Calculated properties

| compound | space group | case | theory | remark | result | experimental value |
|---|---|---|---|---|---|---|
| Na4TcN3 | Cc | - | r²SCAN | - | ΔE_f -0.3 eV per atom | - |
| Ni2AlO4 | Fd-3m | - | r²SCAN | - | calculated density 5.23 g/cc; E_compound − E_competing phases 57 meV per atom; crystal binding energy relative to isolated atoms 5.33 eV per atom; N(E_F) 0.52 per eV per atom | - |
| PtAlO4 | I41md | - | r²SCAN | - | V/N 10 Å³/atom | - |
| La4CoBiSb | Amm2 | - | HSE06 | - | computed energy gap 0.0 eV | - |
| Li2PaBr6 | P-31c | - | r2SCAN+rVV10 | - | Pa-site μ_spin magnitude (incl. SOC) 0.90 Bohr magnetons; net spin moment with SOC 0.93 μB per formula unit | - |
| LiBaAs | P-6m2 | holes | HSE06 with spin–orbit coupling | - | 600 K Seebeck coefficient when doped to 1e+18 carriers per cubic centimeter 548 uV/K; 600 K Seebeck coefficient when doped to 1e+19 carriers per cubic centimeter 353 uV/K; 600 K Seebeck coefficient when doped to 1e+20 carriers per cubic centimeter 181 uV/K; 600 K Seebeck coefficient when doped to 1e+21 carriers per cubic centimeter 74 uV/K | - |
| PtSi2 | Fm-3m | - | r²SCAN | without LO-TO splitting | ω_max(Γ) 301 cm⁻¹ | - |
| Sn3SbTe2 | I4mm | - | r2SCAN+rVV10 | - | ε_2^inter(3 eV) 12; ε_2^inter(5 eV) 2.4 | - |
| Zr3Ga | I4/mmm | - | r²SCAN | - | Ga-site V_zz 1.86 ×10²¹ V/m²; Ga-site field-gradient asymmetry parameter 0.00; Ga NQCC (absolute value) 7.70 MHz; frequency of the uppermost Ga NQR line 3.85 MHz | - |
| KPt4B4 | I4/m | - | r²SCAN | - | DOS at the Fermi level 0.31 per eV per atom | - |
| Mg2PdH4 | I4/mmm | - | PBEsol | - | density of states within about 0.2 eV of the Fermi energy 0.123 states/eV per atom; arithmetic mean of the Voigt and Reuss shear moduli 42.39 GPa; Hill Young's modulus E_H 107.7 GPa; c11 124.4 GPa; c12 75.60 GPa; c13 28.85 GPa | - |
| Ti5Zn | P-62m | - | r²SCAN | - | nearest-neighbour Ti–Ti distance 2.75 Å; shortest Ti–Zn bond length 2.81 Å | - |
| Lu2Co15Ru2 | Cm | - | r²SCAN | - | max. atomic moment 1.99 Bohr magnetons; net magnetization 1.35 T; modulus of the electron spin polarization P(E_F) 55 %; energy of the lowest non-ferromagnetic order relative to the ferromagnetic state 62 meV per magnetic atom | - |
| C10H8N2S | P-1 | - | LDA | - | V/N 9 Å³/atom | volume = 10.49 Å³/atom (120 K, diffraction) |
| K2Sc2HfS6 | C2/m | - | r²SCAN | - | density of states effective mass for electrons 2.0 m₀; 300 K effective density of conduction-band states N_C 6.9e+19 cm⁻³; energy difference between the first and second conduction bands 0.25 eV; hole eff. mass 0.70 m₀; m*_DOS,h 2.0 m₀; N_v at room temperature 7.2e+19 cm⁻³ | - |
| AgSn2SbTe4 | P2/m | - | r2SCAN+rVV10 | - | silver 4d density of states at the Fermi energy per eV per silver atom 0.035; tin 5s density of states at the Fermi energy per eV per tin atom 0.066; tin 5p density of states at the Fermi energy per eV per tin atom 0.14; antimony 5s density of states at the Fermi energy per eV per antimony atom 0.007; antimony 5p density of states at the Fermi energy per eV per antimony atom 0.32; tellurium 5s density of states at the Fermi energy per eV per tellurium atom 0.016 | - |
| LaBi3Te6 | P21/m | - | r2SCAN+rVV10 | - | V/N 36 Å³/atom | - |
| NiPdSn8 | C222 | - | PET-OMat-S (machine-learned potential) | - | arithmetic mean of the Voigt and Reuss shear moduli 19.54 GPa; Hill Young's modulus E_H 51.75 GPa; frequency of the highest optical mode at Γ in the computed cell 169.1 cm⁻¹; excess enthalpy over a mechanical mixture of Ccce PdSn4 and Ccce NiSn4 -0.131 meV per atom; Poisson's ratio (Voigt–Reuss–Hill average) 0.324; v_L (polycrystal) 3.134 km/s | - |
| Sr3AgZn | P21/m | - | r²SCAN | - | 11 component of the elastic stiffness tensor in Voigt notation 32.4 GPa; 12 component of the elastic stiffness tensor in Voigt notation 20.2 GPa; 13 component of the elastic stiffness tensor in Voigt notation 15.5 GPa; 22 component of the elastic stiffness tensor in Voigt notation 36.8 GPa; 23 component of the elastic stiffness tensor in Voigt notation 19.3 GPa; 33 component of the elastic stiffness tensor in Voigt notation 27.9 GPa | - |
| Y5Pb3 | P63/mcm | - | PBE | - | ΔE_f -0.6 eV per atom | formation enthalpy = -519 kJ/mol (by direct synthesis calorimetry) |
| Na2ZnSi3O8 | P21 | - | r²SCAN | signs depend on the cell's orientation | ionic Pockels tensor component r32^ion -0.20 pm/V; ionic Pockels tensor component r12^ion -0.23 pm/V; ionic Pockels tensor component r61^ion -0.19 pm/V; ionic Pockels tensor component r22^ion 0.15 pm/V; ionic Pockels tensor component r52^ion -0.11 pm/V; ionic Pockels tensor component r41^ion -0.10 pm/V | - |
| La3NiAu | C2/m | - | r²SCAN | - | plasma frequency 2.17 eV; rms Fermi velocity ⟨v_F²⟩^(1/2) 2.63 ×10⁵ m/s; product of resistivity and mean free path 29.9 ×10⁻¹⁶ Ω m²; minimum plasma frequency 1.86 eV; maximum plasma energy ħω_p 2.45 eV; figure of merit ρλ along the optimal transport axis 23.2 ×10⁻¹⁶ Ω m² | - |
| In2Se3 | P-3m1 | - | HSE06+D3 | - | computed energy gap 0.5 eV | In2Se3 (alpha, layered rhombohedral (3R), R3m): band gap = 1.4 eV (photoluminescence) |
| Zn7S6Te | P1 | point defect Cl_S (site 5 of 6), 1 of 12 replaced | optB88-vdW | doubtful: it includes the strain energy of another functional's geometry | substitution energy E_sub 1.4 eV | - |